Calculated properties

Q: What does HSE06 give for monoclinic Al₂O₆U (space group C2/m, monoclinic)?
A: The calculated direct gap Eg^dir is 3.41 eV, the calculated Eg^SOC is 2.96 eV and the calculated minimum direct band gap with spin-orbit coupling is 3.16 eV.

Task: estimate the HSE06 result for Bi2AmO4At (space group P4/mmm).
Answer: calculated direct gap Eg^dir 1.51 eV

Q: What does HSE06 give for hexagonal BaO₃Sn (space group P6₃/mmc, hexagonal)?
A: The calculated direct gap Eg^dir is 3.66 eV, the density ρ is 6.71 g/cm^3 and the E_hull (compound itself excluded from the hull) is 71 meV per atom.
Experiment gives BaO3Sn (cubic perovskite, Pm-3m) a smallest direct gap of 3.1 eV (single crystal, optical transmission). Experiment gives BaO3Sn (cubic, Pm-3m) a density of 7.24 g/cm³ (298 K).

Task: estimate the HSE06 result for tetragonal BiCsMn (space group P4/nmm, tetragonal).
Answer: calculated direct gap Eg^dir 1.27 eV

Q: What does r2SCAN give for monoclinic F₈Li₂NpSr (space group C2, monoclinic)?
A: The calculated direct gap Eg^dir is 1.72 eV and the calculated Eg^SOC is 1.55 eV.

Task: estimate the r²SCAN+rVV10 result for trigonal BiCdCl₆K (space group P3̄1c, trigonal).
Answer: calculated direct gap Eg^dir 4.54 eV and calculated Eg^SOC 3.41 eV

Task: estimate the HSE06 result for NaZn2AlS4 (space group I-42m).
Answer: calculated direct gap Eg^dir 3.65 eV

Q: What does HSE06 give for Ba2SiS8O28 (space group P21/c)?
A: The calculated direct gap Eg^dir is 7.14 eV and the calculated Eg^SOC is 7.14 eV.

Task: estimate the HSE06 result for triclinic C₁₄H₂₂O₈P₂S₂ (space group P1̄, triclinic).
Answer: calculated direct gap Eg^dir 3.97 eV and calculated Eg^SOC 3.90 eV

Q: What does HSE06 give for trigonal As₆Ge₆Mo₃S₁₄Se₂Te₆W₈ (space group P3, trigonal)?
A: The calculated direct gap Eg^dir is 0.83 eV.

Q: What does HSE06 give for monoclinic BBrMg₂N₂ (space group C2/c, monoclinic)?
A: The calculated direct gap Eg^dir is 5.09 eV and the calculated Eg^SOC is 4.61 eV.

Task: estimate the HSE06 result for monoclinic BiF₆KTl (space group P2₁/c, monoclinic).
Answer: calculated direct gap Eg^dir 2.63 eV and calculated Eg^SOC 2.65 eV

Q: What does HSE06 give for Rb3IrH6 (space group Fm-3m)?
A: The calculated direct gap Eg^dir is 4.52 eV, the calculated Eg^SOC is 4.11 eV and the calculated minimum direct band gap with spin-orbit coupling is 4.16 eV.

Q: What does r²SCAN+rVV10 give for BaCaMgBr6 (space group P-31c)?
A: The calculated direct gap Eg^dir is 5.19 eV.

Task: estimate the HSE06 result for KSe3 (space group C2).
Answer: calculated direct gap Eg^dir 1.20 eV and calculated Eg^SOC 1.13 eV

Q: What does HSE06 give for y-O₇Si₂Y₂?
A: The calculated direct gap Eg^dir is 7.18 eV.

Task: estimate the HSE06 result for tetragonal Ge₃Se₁₀Zn₄ (space group I4̄2d, tetragonal).
Answer: calculated direct gap Eg^dir 2.40 eV

Q: What does GW (G0W0 from r²SCAN) give for monazite-type LaAsO4 (space group P21/c)?
A: The calculated direct gap Eg^dir is 7.46 eV, the quasiparticle weight at the valence band maximum is 0.78, the QP weight at the CBM is 0.83, the calculated Eg^SOC is 7.34 eV and the calculated minimum direct band gap with spin-orbit coupling is 7.46 eV.

Q: What does HSE06 give for CsLiBaP2O7 (space group P21/c)?
A: The calculated direct gap Eg^dir is 6.71 eV and the calculated Eg^SOC is 6.71 eV.

Q: What does HSE06 give for ZnTe2 (space group Pa-3)?
A: The calculated direct gap Eg^dir is 0.94 eV.

Task: estimate the HSE06 result for SrAs2O6 (space group P63/mcm).
Answer: calculated direct gap Eg^dir 5.84 eV and calculated Eg^SOC 5.57 eV

Q: What does HSE06 give for triclinic Fe₃O₆Ti (space group P1, triclinic)?
A: The calculated direct gap Eg^dir is 1.52 eV.

Task: estimate the HSE06 result for rhombohedral F₆GaInNa₂ (space group R3, rhombohedral).
Answer: calculated direct gap Eg^dir 4.72 eV and calculated Eg^SOC 4.40 eV

Q: What does HSE06 give for triclinic Cl₈Co₂KRb (space group P1̄, triclinic)?
A: The calculated direct gap Eg^dir is 2.53 eV.